crystal & space group & case & functional & mean linear thermal expansion coefficient at 300 K [10⁻⁶/K] & mean Grüneisen parameter at 300 K & heat capacity at constant pressure at 300 K [J/(mol K)] & entropy at 298.15 K [J/(mol K)] & measured \\
\hline
galena (lead monosulfide) (PbS) & Fm$\bar{3}$m & - & PBEsol & 18.52 & 2.143 & 50.02 & 88.54 & linear thermal expansion coefficient = 20.27 10⁻⁶/K (cubic, 300 K), Grüneisen parameter = 2 (NaCl type), heat capacity = 49.6 J/(mol K) (galena, 273 K), standard entropy = 91.3 J/(mol K) (cubic, 298 K) \\
ZrAl & P4/mmm & - & PET-OMAD-S (machine-learned potential) & 9.136 & 1.413 & 46.46 & 57.92 & - \\
CaMg$_{2}$C$_{3}$N$_{6}$ & C2/m & - & PET-OMAD-S (machine-learned potential) & 12.05 & 1.248 & 202.4 & 186.6 & - \\
cubic boron monoarsenide (BAs) & F$\bar{4}$3m & - & PBEsol & 3.895 & 0.789 & 34.36 & 31.26 & linear thermal expansion coefficient = 3.85 10⁻⁶/K (cubic, X-ray diffraction), Grüneisen parameter = 0.82 (295 K, from measured expansion), heat capacity = 31.4 J/(mol K) (zincblende, 300 K), standard entropy = 31.5 J/(mol K) (298 K) \\
rock-salt KCl & Fm-3m & - & PBEsol & 37.51 & 1.589 & 51.16 & 82.84 & linear thermal expansion coefficient = 37.1 10⁻⁶/K, Grüneisen parameter = 1.46 (high-temperature plateau, approximate, not corrected to fixed volume), heat capacity = 51.3 J/(mol K) (298 K), standard entropy = 82.68 J/(mol K) (298 K) \\
altaite (lead monotelluride) (PbTe) & - & - & PBEsol & 18.26 & 2.007 & 51.00 & 108.38 & linear thermal expansion coefficient = 19.8 10⁻⁶/K (300 K), Grüneisen parameter = 2.03 (rocksalt, temperature-independent value, diffraction), heat capacity = 50.6 J/(mol K) (cubic, 298 K), standard entropy = 110 J/(mol K) (298.15 K, evaluated compilation) \\
La3YAs4 & Pm-3m & - & PBEsol & 10.07 & 1.520 & 195.28 & 302.96 & - \\
B2 CoAl & Pm-3m & - & PBEsol & 9.189 & 1.673 & 43.92 & 41.94 & standard entropy = 54.4 J/(mol K) (cubic, 298 K) \\
Ba (elemental barium) & Im$\bar{3}$m & - & PBEsol & 19.52 & 0.737 & 26.05 & 62.63 & linear thermal expansion coefficient = 18 10⁻⁶/K (350 K), Grüneisen parameter = 0.9 (bcc), heat capacity = 28.1 J/(mol K) (298.15 K, evaluated compilation), standard entropy = 62.8 J/(mol K) (bcc, 298 K) \\
NaH (sodium hydride) & Fm$\bar{3}$m & at 6 GPa & PET-OMAD-S (machine-learned potential) & 24.75 & 1.389 & 31.98 & 32.42 & NaH (Fm-3m) at ambient pressure: linear thermal expansion coefficient = 64 10⁻⁶/K (300 to 673 K), heat capacity = 36.39 J/(mol K) (298 K); NaH (cubic, Fm-3m) at ambient pressure: standard entropy = 40 J/(mol K) (298 K) \\
RbCl (rubidium chloride) & R$\bar{3}$m & - & PET-OMAD-S (machine-learned potential) & 52.77 & 2.258 & 54.28 & 95.34 & RbCl (B1, Fm-3m): standard entropy = 95.9 J/(mol K) (298.15 K); RbCl (Fm-3m): linear thermal expansion coefficient = 35.4 10⁻⁶/K (300 K), heat capacity = 52.38 J/(mol K) (298 K); RbCl (NaCl structure, Fm-3m): Grüneisen parameter = 1.48 (high-temperature limit) \\
BaSrCl$_{4}$ & P4/mmm & - & PET-OMAD-S (machine-learned potential) & 26.32 & 2.053 & 151.86 & 242.64 & - \\